Simulation summary

We ran r2SCAN with HSE06 band edges on a mercury interstitial in trigonal ordered Mg0.5Hg0.5S (P3m1) (in the growth that favours it most) (remark: further charges may be stable) and found that its formation energy for EF in the middle of the band gap is 1.05 eV. We ran phonons alone in r2SCAN, at 300 K on orthorhombic Hf3GeC (Cmcm) and found that its mean free path of conduction electrons at 300 K with the r2SCAN meta-GGA is 5.5 nm. We ran r²SCAN on trigonal ordered Cs1.5K0.5NO3 (P-3m1) and found that its in-plane (ab) electron effective mass is 30 m_0 and its electron effective mass along c is 31 m_0. When FeRuSi8 (Cmmm) is calculated with SevenNet-0 (machine-learned potential), the frequency of the lowest Γ-point optical mode (negative values denote imaginary frequencies) is 53.84 1/cm. When orthorhombic LiPaTiS4 (Imma) is calculated with r²SCAN, the Pa atomic magnetic moment μ(Pa) is 0.53 μ_B and the Ti atomic magnetic moment μ(Ti) is 1.01 μ_B. We ran PBEsol on monoclinic ordered SnS0.4Se0.2Te0.4 (C2/m) (remark: without LO-TO splitting) and found that its top zone-centre optical mode is 177 1/cm. When monoclinic Cs3HoY2S6 (C2/m) is calculated with r2SCAN+rVV10 (remark: 4f levels left out), the hull distance is 3 meV/atom and the crystal density is 4.53 g cm⁻³. When C10H18O3 (P-1) is calculated with r2SCAN+rVV10, the B/G ratio is 2.64, the longitudinal wave velocity is 3.81 km/s, the sound velocity vT (shear mode) is 1.91 km/s, the Debye-averaged speed of sound is 2.14 km/s, the θD is 324 K and the theoretical minimum κL is 1.1 W/m-K. When NbSi2 (0001) on top of BaSnO3 (100) is calculated with r2SCAN+rVV10, the minimum distance across the interface d_min is 1.65 Å and the interface dipole potential is 0.471 eV. We ran SevenNet-0 (machine-learned potential) on Ga2Al2P3Bi (P3m1) and found that its frequency of the lowest Γ-point optical mode (negative values denote imaginary frequencies) is 31.33 1/cm. We ran HSE06 on TlCoFeF6 (P-1) and found that its calculated bandgap energy is 2.78 eV. When orthorhombic BiCuO3 (Pnma) is calculated with r²SCAN, the calculated SOC-corrected minimum direct gap is 0.88 eV. When tetragonal DyIr2Si2 (I4/mmm) is calculated with r²SCAN, the real part ε1 of the complex permittivity for 633 nm light is 3.0 and the absorptive part ε2 of the complex permittivity for 633 nm light is 15. When a zinc interstitial in orthorhombic ZnGa2O4 (Imma) is calculated with r2SCAN with HSE06 band edges (remark: further charges may be stable), the (+2/+1) thermodynamic transition level above the valence band edge is 3.25 eV, the (+2/+1) thermodynamic transition level below the conduction band edge is 0.11 eV, the (+1/0) thermodynamic transition level above the valence band edge is 3.34 eV and the (+1/0) thermodynamic transition level below the conduction band edge is 0.03 eV. We ran r²SCAN on Sr3PtCu (P21/m) and found that its C_abs/V of a small sphere in water (400–700 nm) is 30 μm²/μm³ and its C_abs/V of a small sphere in water (700–1350 nm) is 11 μm²/μm³. We ran r²SCAN on tetragonal Fe2MnSi (P4/mmm) and found that its magnetization M is 1.80 μB per atom. When Fe2MnSi (Fm-3m) is measured, the saturation moment per atom is 0.65 μB (magnetization). We ran HSE06 on trigonal Fe2ScF9 (P-3m1) and found that its optical permittivity ε_opt is 2.26, its refraction index is 1.50, its birefringence Δn is 0.002, its sub-bandgap reflectance is 0.040 and its electronic polarisability is 12.7 Å³ per formula unit. We ran r2SCAN+rVV10 on Na2B2O4(OH)4·6H2O (P-1) and found that its B/G ratio is 2.63, its longitudinal wave velocity is 5.22 km/s, its sound velocity vT (shear mode) is 2.62 km/s, its Debye-averaged speed of sound is 2.94 km/s, its θD is 435 K and its theoretical minimum κL is 1.4 W/m-K. When trigonal Sr3Al2MoO9 (P-3m1) (at 600 K) is calculated with r²SCAN, the lattice thermal conductivity κL of an individual 100 nm crystallite along the a axis is 4.0 W/m-K, the κL ∥ b (within one 100 nm grain) is 4.0 W/m-K and the grain-interior phonon thermal conductivity parallel to c at 100 nm grain size is 3.9 W/m-K. We ran r2SCAN+rVV10 on monoclinic La4AsN2Te2 (C2/m) and found that its Bader volume averaged over La sites is 22.5 Å³, its Bader volume averaged over As sites is 32.7 Å³, its Bader volume averaged over N sites is 16.9 Å³ and its Bader volume averaged over Te sites is 44.8 Å³. When orthorhombic ordered Ir2Si0.5Ge0.5 (Pmn21) (on the lattice of Co4SiGe) is calculated with AM05, the electronic DOS in a window of about ±0.4 eV centered on the Fermi energy is 0.356 states/eV per atom. We ran HSE06 on the (10-10) surface of ScGaO3 (P63cm) (ending in O over ScGaO, O and ScGaO3, from the bulk band edges) and found that its E_vac − E_VBM is 7.04 eV. When monoclinic NiTa2O6 (C2/m) is calculated with PBEsol, the bulk modulus is 125 GPa. When cubic LaSc7 (Fm-3m) is calculated with r²SCAN, the shear modulus is 27.0 GPa, the Young's modulus (Y) is 68.0 GPa, the Poisson coefficient is 0.26, the crystal density is 3.59 g cm⁻³, the inverse volume compressibility is 47.4 GPa and the universal anisotropy index A^U is 1.8.